Mg2SnS4 in P2/m, monoclinic
functional: hybrid DFT (HSE06)
calculated lowest direct bandgap: 1.68 eV
experiment: Mg2SnS4 (orthorhombic, Pnma): band gap 2.05 eV (approximate)

Ge3As2Se3 in P1, triclinic
functional: r2SCAN+rVV10
calculated lowest direct bandgap: 1.70 eV

Al2ZrO5 in Pbam, orthorhombic
functional: hybrid DFT (HSE06)
calculated lowest direct bandgap: 4.72 eV

CuInSiS4 in I-4, tetragonal
functional: DFT (r2SCAN)
calculated lowest direct bandgap: 1.90 eV

Cs2In3 in I4/mmm, tetragonal
functional: hybrid DFT (HSE06)
calculated lowest direct bandgap: 0.18 eV
calculated fundamental gap including spin–orbit effects: 0.17 eV
calculated lowest direct bandgap including spin-orbit interaction: 0.17 eV

K2LiAlCl6 in Fm-3m, cubic
functional: hybrid DFT (HSE06)
calculated lowest direct bandgap: 5.53 eV
calculated fundamental gap including spin–orbit effects: 5.51 eV

NaMnSeS in Pmmn
functional: hybrid DFT (HSE06)
calculated lowest direct bandgap: 0.96 eV

Sc2GeS5 in Imm2, orthorhombic
functional: hybrid DFT (HSE06)
calculated lowest direct bandgap: 2.29 eV

tetragonal CdP2
functional: hybrid DFT (HSE06)
calculated lowest direct bandgap: 2.30 eV
experiment: band gap 2.06 eV (single crystal, 300 K)

Ag2CdSiS4 in I-42m
functional: GW (G0W0 from r2SCAN)
calculated lowest direct bandgap: 2.35 eV
quasiparticle weight at the valence band maximum: 0.77
quasiparticle residue at the bottom of the conduction band: 0.81
calculated fundamental gap including spin–orbit effects: 2.23 eV
calculated lowest direct bandgap including spin-orbit interaction: 2.32 eV
experiment: Ag2CdSiS4 (Pmn21): band gap 2.56 eV (powder, diffuse reflectance)

Rb2AgRhBr6 in P-3m1, trigonal
functional: r2SCAN+rVV10
calculated lowest direct bandgap: 1.28 eV

Ge3F8 in P21/c
functional: GW (G0W0 from r2SCAN)
calculated lowest direct bandgap: 7.83 eV
quasiparticle weight at the valence band maximum: 0.82
quasiparticle residue at the bottom of the conduction band: 0.84
calculated fundamental gap including spin–orbit effects: 7.81 eV
calculated lowest direct bandgap including spin-orbit interaction: 7.83 eV

SrCuVO4(OH) in P212121
functional: r2SCAN+U
calculated lowest direct bandgap: 2.33 eV

NaLiHg2F6 in R-3
functional: hybrid DFT (HSE06)
calculated lowest direct bandgap: 3.96 eV
calculated fundamental gap including spin–orbit effects: 3.77 eV
calculated lowest direct bandgap including spin-orbit interaction: 3.77 eV

BaMo(PO4)2 in P-1, triclinic
functional: GW (G0W0 from r2SCAN)
calculated lowest direct bandgap: 2.39 eV
calculated fundamental gap including spin–orbit effects: 2.29 eV
quasiparticle weight at the valence band maximum: 0.74
quasiparticle residue at the bottom of the conduction band: 0.73

La2Mn2O3Se2 in I4/mmm, tetragonal
functional: hybrid DFT (HSE06)
calculated lowest direct bandgap: 3.08 eV
mass per unit volume: 6.07 g/cm3
energy above the convex hull of competing phases: -3 meV/atom

Li2(OH)I in Pnma, orthorhombic
functional: hybrid DFT (HSE06)
calculated lowest direct bandgap: 5.49 eV
calculated fundamental gap including spin–orbit effects: 5.18 eV
calculated lowest direct bandgap including spin-orbit interaction: 5.18 eV

K3Y3HfSe8 in R-3m, rhombohedral
functional: r2SCAN+rVV10
calculated lowest direct bandgap: 1.88 eV
calculated fundamental gap including spin–orbit effects: 1.72 eV

LiTi3O6 in Cm, monoclinic
functional: hybrid DFT (HSE06)
calculated lowest direct bandgap: 1.52 eV

ZnBeSe2 in I-42d, tetragonal
functional: hybrid DFT (HSE06)
calculated lowest direct bandgap: 3.60 eV
mass per unit volume: 4.86 g/cm3
energy above the convex hull of competing phases: 13 meV/atom

Dy4N2Te3 in P21/c
functional: r2SCAN+rVV10
remark: 4f levels left out
calculated lowest direct bandgap: 1.94 eV
calculated fundamental gap including spin–orbit effects: 1.70 eV
calculated lowest direct bandgap including spin-orbit interaction: 1.84 eV

RbCeGaS4 in P21/m, monoclinic
functional: hybrid DFT (HSE06)
calculated lowest direct bandgap: 1.31 eV
calculated fundamental gap including spin–orbit effects: 1.21 eV

LiCuPuS3 in P21/m, monoclinic
functional: hybrid DFT (HSE06)
calculated lowest direct bandgap: 0.35 eV

CaCoO3 in P21/m, monoclinic
functional: hybrid DFT (HSE06)
calculated lowest direct bandgap: 2.15 eV